First-principles data

r2SCAN+rVV10 predicts that a vertical PtSe₂/GaTe heterostructure of monolayers has a binding energy of 12.94 meV/Å², a spacing of 3.658 Å and an interface dipole of 0.127 eV.
r2SCAN+rVV10 with HSE06 band edges predicts that Fm-3m PbS(100) on F-43m BP(110) has a valence offset (film less substrate) of 0.68 eV.
r2SCAN meta-GGA gives Ag1 F6 Mg1 Pd1 (C2/c) a largest spin moment within a sphere of 0.65 μB.
r2SCAN+rVV10 predicts that Li1 Pr2 Rb1 S4 (Cmcm) has an electron density of states mass of 0.73 m_e, an effective density of conduction states at 300 K of 1.6e+19 per cm³, a distance to the next conduction band of 0.00 eV, a hole mass of 1.7 m_e, a hole density of states mass of 4.4 m_e and an effective density of valence states at 300 K of 2.3e+20 per cm³.
HSE06 hybrid DFT gives Li1 Mg1 O4 V1 (Cmcm) (at a pressure of 2.5 GPa) a lattice constant a of 5.586 Å, a lattice constant b of 8.510 Å, a lattice constant c of 6.163 Å, a density of 3.314 g/cm³, a mean distance to the nearest neighbour of 1.775 Å and a shortest distance from V to its first shell of neighbours of 1.663 Å. Measurements on Li1 Mg1 O4 V1 (Cmcm) find a = 5.628, b = 8.612, c = 6.238 Å (293 K, diffraction, on the paper's own axes).
PET-OMAD-S (machine-learned potential) gives YPd2Al (P63/mmc) (+3.38% shear strain between [11-20] and [1-100]) a lowest optical phonon at the zone centre (negative if imaginary) of 77.20 cm⁻¹.
r2SCAN meta-GGA gives Bi1 Sc3 Te2 (Immm) a bulk modulus of 65 GPa.
r2SCAN meta-GGA predicts that InAl2F9 (P321) has an energy of formation of -3.49 eV per atom.
HSE06 hybrid DFT predicts that CsK2Ag3C6 (C2/m) has a density of 3.091 g/cm³, a mean distance to the nearest neighbour of 1.914 Å, a lattice constant a of 12.32 Å, a lattice constant b of 6.451 Å, a lattice constant c of 8.307 Å and a β of the conventional cell of 99.21 °.
PBE0 predicts that wurtzite CuH has a lattice constant a of 2.864 Å and a lattice constant c of 4.563 Å. Experiment gives it a = 2.89, c = 4.61 Å (wurtzite, X-ray and neutron diffraction).
r2SCAN+rVV10 shifted to the HSE06 gap gives C₁₇H₁₃NO₃ (P-1) a refractive index at long wavelengths of 2.00, an electronic permittivity of 3.98, a refractive index at 589 nm of 2.37, a birefringence at long wavelengths of 0.893, a birefringence at 589 nm of 1.645 and an onset of direct absorption at 1 per μm of 2.51 eV.
r2SCAN with spin–orbit coupling gives B1 F5 Na2 (I4₁/amd) a valence spin splitting of 0.00 meV, a valence spin splitting coefficient α of 0.00 eV Å, a conduction spin splitting of 0.00 meV and a conduction spin splitting coefficient α of 0.00 eV Å.
r2SCAN meta-GGA predicts that Bi1 Ca1 Ga1 O5 (C2/c) has a density of 6.04 g/cm³.
r2SCAN with HSE06 band edges predicts that Te on the In site in In2 O6 Te1 (P321) (Wyckoff position 3f (0.71, 0, 0.5)) (remark: further charges may be stable) has a transition level above valence band (+3/+1) of 1.90 eV and a transition level below conduction band (+3/+1) of 1.19 eV.
r2SCAN+rVV10 gives cubic SrHg(110)/cubic antiperovskite Ca₃PN(110) a shortest distance across of 2.54 Å and an interface dipole of 1.88 eV.
r2SCAN meta-GGA predicts that Au1 Mg1 Sc2 (P4/mmm) has an interband ε2 (0.5 eV) of 48, an interband ε2 (0.75 eV) of 28, an interband ε2 (1 eV) of 22, an interband ε2 (1.25 eV) of 20, an interband ε2 (1.5 eV) of 19 and an interband ε2 (2 eV) of 13.
r2SCAN meta-GGA predicts that Bi1 In1 O8 Ta2 (P2/c) has a density of 8.85 g/cm³, an energy above competing phases of 13 meV/atom and a cohesive energy of 6.13 eV/atom.
r2SCAN+U+rVV10 gives Br6 Cr1 Mn1 (C2/m) a volume of 28.0 Å³ per atom.
r2SCAN meta-GGA gives Al5 La2 Zn3 (Ibam) a unscreened plasma energy of free electrons of 3.62 eV, a least unscreened plasma energy over polarisations of 2.62 eV, a lowest plasmon of 13.36 eV, a sunlight absorbed by an opaque piece of 39 %, a daylight through a 10 nm film of 17 % and a width of hyperbolic range of 0.00 eV.
r2SCAN meta-GGA gives Cr1 Ga1 Mn4 (C2/m) a plasma frequency of 3.22 eV, a rms Fermi velocity of 3.45 ×10⁵ m/s, a resistivity times mean free path of 17.5 ×10⁻¹⁶ Ω m², a lowest plasma frequency of 1.84 eV, a highest plasma frequency of 4.22 eV and a resistivity times mean free path along best axis of 11.1 ×10⁻¹⁶ Ω m².
r2SCAN+D3(BJ)-ATM predicts that Ga substituting for Hg in MgCd2HgTe4 (I-42m) (1 in 4) (remark: doubtful) has a computed widest gap near the Fermi level of 0.996 eV.
r2SCAN meta-GGA predicts that Ca3 Fe2 N4 (Imm2) has a log moment slope with log volume of 0.45 and a hydrostatic bulk modulus of 70.6 GPa.
r2SCAN meta-GGA predicts that Ir1 Pt1 Sr2 Zn6 (Fm-3m) has a density of 7.10 g/cm³.
r2SCAN meta-GGA predicts that La5Sc4Ge4 (I4/m) has a field gradient Vzz (Sc) of -1.86 ×10²¹ V/m², a field gradient's asymmetry (Sc) of 0.15, a quadrupole coupling size (Sc) of 9.90 MHz, a highest NQR line (Sc) of 2.12 MHz, a field gradient Vzz (Ge) of 3.48 ×10²¹ V/m² and a field gradient's asymmetry (Ge) of 0.54.
r2SCAN meta-GGA gives Ba3 Pt2 Sn7 (Cmmm) a mean Bader charge (Ba) of 1.21 e, a mean Bader charge (Pt) of -1.31 e and a mean Bader charge (Sn) of -0.15 e.
HSE06 hybrid DFT gives Ca1 La2 Pt2(100) surface (P4/mbm) (7.9 Å thick film) a work function of 2.69 eV.
HSE06 hybrid DFT predicts that Ag1 Cu2 Sn1 (Amm2) has an energy of formation of 0.02 eV per atom.
r2SCAN meta-GGA predicts that Ga1 Nb1 Sc1 (P4/nmm) has a density of 5.935 g/cm³, a mean distance to the nearest neighbour of 2.806 Å, a lattice constant a of 3.918 Å, a lattice constant c of 7.568 Å and a mean distance from the Ga site to its 9 nearest neighbours of 2.836 Å.
PET-OMat-S (machine-learned potential) gives MnGa (Cmcm) (+1.2% shear strain between [100] and [010]) a lowest optical phonon at the zone centre (negative if imaginary) of 52.52 cm⁻¹.
r2SCAN meta-GGA gives In2 O5 Zn2 (R3m) a largest shear thickness coupling k2 of 0.4 %, a largest clamped film e31f of 0.21 C/m² and a largest harvesting figure of 0.5 GPa.
r2SCAN meta-GGA gives ordered Sc₀.₇₅In₀.₂₅N (I4/mmm) (uniaxially strained by +2% along [001]) a mean transverse strain of -0.484 %.
r2SCAN+U predicts that Al1 Cr1 O3 (R-3) (calculated at 600 K) has a lattice thermal conductivity (a) of 13 W/(m K), a lattice thermal conductivity (b) of 13 W/(m K) and a lattice thermal conductivity (c) of 14 W/(m K).